Calculated properties

SrLaPt2As2 (space group P-3m1)
functional: r2SCAN meta-GGA
λe-ph: 0.30
relative contribution of the three lowest phonon branches to λ: 34 %
superconducting transition temperature: 0.00 K
anisotropic Tc: 0.00 K
γ (with electron-phonon mass enhancement): 3.8 mJ/(K² mol of formula units)
total DOS at the Fermi level (both spins): 0.20 per eV per atom

BaCu3InS4 (space group Ama2)
functional: r2SCAN+SOC
remark: The undoped crystal's own electrons and holes change the coefficient by 10 μV/K or more up to 10¹⁸ per cm³ at 900 K, and the second set's often at heavier doping and lower temperature too. Those values hang on the gap, and on giving electrons and holes the same relaxation time. r2SCAN usually makes a gap too narrow. HSE06 gives these bands a gap of 2.03 eV
undoped electrical conductivity over relaxation time at 600 K: 9.4e-05 ×10¹⁸ per Ω m s
undoped electrical conductivity over relaxation time at 900 K: 0.0068 ×10¹⁸ per Ω m s

Hf4AgHgN2 (space group P-3m1), 2 + 2 superlattice
functional: DFT-LDA
formation energy: -1.4 eV per atom

Mg2SiO4 (space group P-3m1), Si-site Ga (Ga(Si)), 1 in every 6 substituted
functional: TASK
net spin magnetic moment per cell: 0.995 Bohr magnetons
largest local magnetic moment (spin contribution): 0.192 Bohr magnetons

MgHgZnSSe2 (space group Cc)
functional: DFT-LDA
remark: doubtful
hole effective mass mh* harmonically averaged over directions: 0.248 m_0

Ce2Pd2In (space group P4/mbm)
functional: r2SCAN meta-GGA
mean atoms-in-molecules (AIM) basin volume for Ce: 21.1 Å^3
mean atoms-in-molecules (AIM) basin volume for Pd: 23.9 Å^3
mean atoms-in-molecules (AIM) basin volume for In: 27.8 Å^3

SrPd2 (space group P63/mmc)
functional: r2SCAN meta-GGA
Sr 4d partial density of states at the Fermi level per eV per Sr atom: 0.12
Pd 4d partial density of states at the Fermi level per eV per Pd atom: 0.16

GeTaTe4 (space group Cmc21)
functional: r2SCAN+rVV10
Ge-site Vzz: -10.7 ×10²¹ V/m²
asymmetry parameter η of the Ge EFG tensor: 0.47
magnitude of e²qQ/h at the Ge site: 50.9 MHz
highest Ge NQR frequency: 8.33 MHz
Ta-site Vzz: -8.66 ×10²¹ V/m²
asymmetry parameter η of the Ta EFG tensor: 0.05

ZnIn2Se2S2 (space group C2), for T = 600 K
functional: r2SCAN+rVV10
phonon frequency at which cumulative κ_lat reaches 50% of the total: 34 cm⁻¹
phonon frequency at which cumulative κ_lat reaches 90% of the total: 70 cm⁻¹

Ba6AsSe2I3 (space group C2/m)
functional: r2SCAN+rVV10
Se 4p orbital occupancy per atom: 5.4
Se 4p-band center vs. EF (occupied states): -3.86 eV
I 5p orbital occupancy per atom: 5.7
I 5p-band center vs. EF (occupied states): -5.53 eV

Sn3ZrS4Se4 (space group P2/m)
functional: PET-MAD-S 1.6+D3(BJ) (machine-learned potential)
average volume per atom: 25 Å3/atom

TbPtIn (space group P-62m)
functional: r2SCAN meta-GGA
asymmetry parameter η of the In EFG tensor: 0.99
magnitude of e²qQ/h at the In site: 57.6 MHz
highest In NQR frequency: 8.78 MHz

In7Ga5 (space group Pmm2)
functional: r2SCAN meta-GGA
shortest Ga–Ga distance: 2.91 Å
In–Ga nearest-neighbor distance: 2.94 Å
shortest In–In distance: 3.12 Å

LiFe(AsO4)(OH) (space group P-1)
functional: HSE06 hybrid DFT
theoretical smallest direct gap: 4.08 eV

Al4P3As (space group P-4m2), ε_[100] = +1.6%, uniaxial
functional: DFT (PBEsol)
average volume per atom: 21 Å3/atom

TiPd3Cu (space group Cmcm)
functional: r2SCAN meta-GGA
elastic stiffness constant C11: 242 GPa
elastic stiffness constant C12: 147 GPa
elastic stiffness constant C13: 153 GPa
elastic stiffness constant C22: 245 GPa
elastic stiffness constant C23: 152 GPa
elastic stiffness constant C33: 240 GPa

KB3N2H12 (space group Cmcm)
functional: r2SCAN meta-GGA
average volume per atom: 10 Å3/atom
observed: volume = 9.32 Å³/atom (298 K, diffraction)

Mg3Au4In4 (space group Immm)
functional: r2SCAN meta-GGA
Au–In nearest-neighbor distance: 2.78 Å
Mg–Au nearest-neighbor distance: 2.85 Å

Al2GaB2P5 (space group Cm)
functional: HISS
HV (empirical estimate): 12.51 GPa
polycrystalline longitudinal sound velocity: 8.633 km/s
isotropic aggregate VS: 5.212 km/s
ΘD (elastic): 676.0 K

MgCd2O3 (space group Cc)
functional: r2SCAN meta-GGA
Raman shift Δν̃ of the most intense peak: 191 cm⁻¹
percentage contribution of the strongest mode to the total integrated Raman intensity: 16
scattering efficiency of the strongest Raman line: 40 ×10⁻⁹ per cm per sr
combined scattering efficiency of all Raman-active modes: 250 ×10⁻⁹ per cm per sr
average ion-clamped dielectric constant: 4.46

SrAgBiF6 (space group P42nm)
functional: r2SCAN shifted to the HSE06 gap+SOC
ordinary-ray index of refraction at a wavelength of 589 nm: 1.60
n (E ∥ c, λ = 589 nm): 1.64

zirconium trisulfide/Sb2Te2Se bilayer
functional: r2SCAN+rVV10 with HSE06 band edges
remark: this method failed a lab check: barrier for holes
barrier height for holes going from the bottom layer to the top layer: 1.368 eV

Ba3GdInS6 (space group R-3c)
functional: r2SCAN+rVV10
valence-band hole effective mass within the ab plane: 1.9 m_0
hole effective mass along the c axis: 2.1 m_0

CsUCl6 (space group R-3m)
functional: r2SCAN+U
distance to the convex hull: 22 meV per atom
ρ: 3.36 g cm⁻³

Li2NiW2O8 (space group P-1)
functional: r2SCAN+U
CBM effective mass: 5.90 m_0

cubic Laves phase ZrCo2 (111), outermost layer Zr, subsurface Co
functional: r2SCAN meta-GGA
E_vac − EF: 3.9 eV

MgCdGe2P4 (space group I-4), valence-band holes
functional: HSE06+SOC
highest power factor normalised by the relaxation time at 300 K: 13 ×10¹⁰ W/(m K² s)
highest power factor normalised by the relaxation time at 600 K: 41 ×10¹⁰ W/(m K² s)
highest power factor normalised by the relaxation time at 900 K: 67 ×10¹⁰ W/(m K² s)

In5Al3N8 (space group Cm)
functional: r2SCAN+SOC
remark: doubtful: it includes the strain energy of another functional's geometry
formation energy: -0.6 eV per atom

K3YSi2O7 (space group P63/mmc)
functional: r2SCAN shifted to the HSE06 gap
ordinary-ray index of refraction at a wavelength of 589 nm: 1.61
n (E ∥ c, λ = 589 nm): 1.62

Fe6Pd12Pt (space group R-3)
functional: r2SCAN meta-GGA
absolute local spin moment on Fe including SOC: 3.38 Bohr magnetons
absolute local spin moment on Pd including SOC: 0.32 Bohr magnetons
absolute local spin moment on Pt including SOC: 0.24 Bohr magnetons
total spin magnetization with SOC: 23.69 μB per formula unit

Ti4WGa3 (space group I4/mmm)
functional: r2SCAN meta-GGA
Ti–Ga nearest-neighbor distance: 2.68 Å
Ti–W nearest-neighbor distance: 2.71 Å

La5Au (space group Cm)
functional: r2SCAN meta-GGA
mean atoms-in-molecules (AIM) basin volume for La: 34.7 Å^3
mean atoms-in-molecules (AIM) basin volume for Au: 34.4 Å^3